{"compound": "triclinic C22H20N2O18U2", "space_group": "P-1, triclinic", "method": "r2SCAN+rVV10", "magnetic moment [μB/atom]": 0.00}
{"compound": "orthorhombic KMnCl3 (potassium manganese trichloride)", "space_group": "Pnma, orthorhombic", "method": "r2SCAN+U shifted to the HSE06 gap", "onset of direct absorption at 1 per μm [eV]": 5.76, "calculated onset above band gap [eV]": 0.22, "onset of direct absorption at 10 per μm [eV]": 5.86, "direct absorption at 589 nm [per μm]": 0.00, "efficiency of an ideal solar cell 0.5 μm thick by direct absorption [%]": 0.0}
{"compound": "rhombohedral RbFe(CO3)2", "space_group": "R-3, rhombohedral", "method": "r2SCAN+U", "energy above hull [meV/atom]": 0.0, "density [g/cm³]": 3.32}
{"compound": "GdMoO4Br", "space_group": "P-1", "method": "DFT-r2SCAN", "highest phonon frequency [cm-1]": 976, "highest longitudinal phonon frequency at gamma [cm-1]": 971, "mean phonon frequency [cm-1]": 318, "Debye temperature of the mean phonon frequency [K]": 609, "widest phonon gap [cm-1]": 324, "zero point energy [meV/atom]": 59.1}
{"compound": "CuAu-ordered Ga2SbAs", "space_group": "P-4m2", "system": "holes", "method": "r2SCAN + SOC", "remark": "The undoped crystal's own electrons and holes change the coefficient by 10 μV/K or more up to 10¹⁹ per cm³ at 600 K and up to 10¹⁹ at 900 K, and the second set's often at heavier doping and lower temperature too. Those values, of which some even have their sign reversed, hang on the gap, and on giving electrons and holes the same relaxation time. r2SCAN usually makes a gap too narrow. HSE06 gives these bands a gap of 0.47 eV", "highest power factor over relaxation time (with a coefficient of at least 100 microvolt per K, 300 K) [×10¹⁰ W/(m K² s)]": 4.3, "highest power factor over relaxation time (with a coefficient of at least 100 microvolt per K, 600 K) [×10¹⁰ W/(m K² s)]": 17, "highest power factor over relaxation time (with a coefficient of at least 100 microvolt per K, 900 K) [×10¹⁰ W/(m K² s)]": 39}
{"compound": "cubic MgPtAuIn", "space_group": "F-43m, cubic", "method": "DFT-r2SCAN", "wavelength (dip in reflectance) [nm]": 650, "reflectance (dip in reflectance) [%]": 59}
{"compound": "rhombohedral Y2CS", "space_group": "R-3m, rhombohedral", "method": "DFT-HSE06", "calculated band gap [eV]": 0.43}
{"compound": "tetragonal Na4SnS4 (sodium orthothiostannate)", "space_group": "P-42_1c, tetragonal", "method": "DFT-r2SCAN", "strongest infrared line [cm-1]": 218, "strongest infrared line's intensity [km/mol]": 505, "total infrared intensity [km/mol]": 2069, "highest polar longitudinal frequency [cm-1]": 369}
{"compound": "pyrochlore thulium dititanate", "system": "O-site F, at (0.42, 0.12, 0.12), Wyckoff 48f, defect E_form minimized over allowed chemical potentials", "method": "r2SCAN with HSE06 band edges", "remark": "further charges may be stable", "formation energy with Fermi level at valence band top (charge +1) [eV]": -2.98}
{"compound": "C7H5AlCl2O2", "space_group": "P-1", "method": "r2SCAN+rVV10", "energy above hull [meV/atom]": 166, "cohesive energy [eV/atom]": 5.22, "density [g/cm³]": 1.66}
{"compound": "Al2O3", "space_group": "R-3", "method": "DFT-r2SCAN", "elastic constant (C11) [GPa]": 491, "elastic constant (C12) [GPa]": 135, "elastic constant (C13) [GPa]": 76.5, "elastic constant (C33) [GPa]": 367, "elastic constant (C44) [GPa]": 101, "elastic constant (C14) [GPa]": 7.6}
{"compound": "triclinic TaSbF10", "space_group": "P-1, triclinic", "system": "p-type carriers", "method": "r2SCAN + SOC", "remark": "The holes are so heavy that they may hop rather than move in bands, which the calculation assumes", "Seebeck coefficient at 600 K (doping 1e+18 per cm³) [μV/K]": 875, "Seebeck coefficient at 600 K (doping 1e+19 per cm³) [μV/K]": 677, "Seebeck coefficient at 600 K (doping 1e+20 per cm³) [μV/K]": 479, "Seebeck coefficient at 600 K (doping 1e+21 per cm³) [μV/K]": 284}
{"compound": "orthorhombic BiO(NO3) (bismuthyl nitrate)", "space_group": "Pcca, orthorhombic", "system": "missing O atom, Wyckoff position 4d (0.25, 0, 0.01)", "method": "DFT-HSE06", "remark": "further charges may be stable", "transition level above valence band (+2/0) [eV]": 2.65, "transition level below conduction band (+2/0) [eV]": 1.44}
{"compound": "rock-salt SrS", "space_group": "Fm-3m", "measured": "band gap 4.3 eV (face-centred cubic)", "method": "DD-RSH-CAM", "calculated band gap by DD-RSH-CAM [eV]": 4.14}
{"compound": "trigonal Ba3P2S8 (barium tetrathiophosphate)", "space_group": "P-3m1, trigonal", "system": "electrons as charge carriers", "method": "HSE06 + SOC", "highest power factor over relaxation time (with a coefficient of at least 100 microvolt per K, 300 K) [×10¹⁰ W/(m K² s)]": 3.6}
{"compound": "Y4SnSbN", "space_group": "Cmcm", "method": "r2SCAN+rVV10", "mean Bader charge (Y) [e]": 1.59, "mean Bader charge (Sn) [e]": -2.26, "mean Bader charge (Sb) [e]": -2.08, "mean Bader charge (N) [e]": -2.00}
{"compound": "triclinic C13H16I2N4O", "space_group": "P-1, triclinic", "method": "DFT-HSE06", "calculated least direct gap [eV]": 2.75, "calculated band gap with spin-orbit coupling [eV]": 2.58, "calculated least direct gap with spin-orbit coupling [eV]": 2.58}
{"compound": "monoclinic Ca2PtCu", "space_group": "P2_1/m, monoclinic", "method": "DFT-r2SCAN", "permittivity at 633 nm (ε1)": -2.2, "permittivity at 633 nm (ε2)": 14}
{"compound": "RbPbTmBr6", "space_group": "P312", "method": "r2SCAN+rVV10 shifted to the HSE06 gap", "refractive index at 589 nm (across c)": 1.93, "refractive index at 589 nm (along c)": 1.87}
{"compound": "tetragonal Rh5PtGa4", "space_group": "P4/mmm, tetragonal", "method": "DFT-r2SCAN", "states at Fermi level with spin-orbit coupling [per eV per atom]": 0.64}
{"compound": "rhombohedral BaCa2(AsO4)2", "space_group": "R-3m, rhombohedral", "method": "DFT-HSE06", "electronic permittivity": 3.15, "lowest optical vibration at Γ [cm⁻¹]": -168, "highest vibration at Γ, with the longitudinal shift [cm⁻¹]": 900}
{"compound": "monoclinic Sc4Cr2Si3C3", "space_group": "C2/c, monoclinic", "method": "DFT-r2SCAN", "field gradient Vzz (Cr) [×10²¹ V/m²]": -1.51, "field gradient's asymmetry (Cr)": 0.93, "quadrupole coupling size (Cr) [MHz]": 5.48, "highest NQR line (Cr) [MHz]": 3.11}
{"compound": "tetragonal Ru2CoAl3", "space_group": "P4/mmm, tetragonal", "method": "DFT-r2SCAN", "lowest optical phonon at the zone centre (negative if imaginary) [cm⁻¹]": 134.8}
{"compound": "Ti6NSe2", "space_group": "C2/m", "method": "DFT-r2SCAN", "unscreened plasma energy of free electrons [eV]": 2.44, "least unscreened plasma energy over polarisations [eV]": 2.23, "lowest plasmon [eV]": 20.47, "plasmonic quality −ε1/ε2 at 633 nm": 0.06, "sunlight absorbed by an opaque piece [%]": 42, "daylight through a 10 nm film [%]": 23}
{"compound": "hexagonal CaIr6Si4", "space_group": "P-6m2, hexagonal", "method": "DFT-r2SCAN", "colour CIELAB (L*)": 76, "colour CIELAB (a*)": 1, "colour CIELAB (b*)": 4, "colour CIELAB (C*)": 4}
{"compound": "tetragonal MgB2O(OH)6", "space_group": "P4_2/n, tetragonal", "method": "r2SCAN + SOC", "valence spin splitting [meV]": 0.00, "valence spin splitting coefficient α [eV Å]": 0.00, "conduction spin splitting [meV]": 0.00, "conduction spin splitting coefficient α [eV Å]": 0.00}
{"compound": "tetragonal SrAlF5 (strontium pentafluoroaluminate)", "space_group": "I4/m, tetragonal", "measured": "SrAlF5 (P21/c): volume 12.76 Å³/atom (295 K, diffraction)", "method": "DFT-r2SCAN", "volume [Å³/atom]": 12.7}
{"compound": "Cd5CrNi2O8", "space_group": "P4/mmm", "method": "DFT-HSE06", "calculated band gap [eV]": 0.00}
{"compound": "Ba2SrO3", "space_group": "Immm", "system": "+3% uniaxial strain along [010], other dimensions held", "method": "DFT-r2SCAN", "mean distance to the nearest neighbour [Å]": 2.658, "shortest distance from Ba to its first shell of neighbours [Å]": 2.701, "longest distance from Ba to its first shell of neighbours [Å]": 2.819}
{"compound": "C15 ZrCo2", "space_group": "Fd-3m", "measured": "density 8.46 g/cm³", "method": "DFT-r2SCAN", "density [g/cm³]": 8.29, "energy above competing phases [meV/atom]": 35, "cohesive energy [eV/atom]": 5.24, "states at Fermi level [per eV per atom]": 0.62}
{"compound": "TaAlCo3Cu", "space_group": "R3m", "method": "SOGGA", "density of states within about 0.2 eV of the Fermi level [states/eV per atom]": 1.218, "spin polarisation near the Fermi level [%]": -42.13, "largest spin moment on one atom [μB]": 0.532}
{"compound": "CsScSiS4", "space_group": "P21/m", "method": "r2SCAN+rVV10", "electron effective mass [m_e]": 1.60}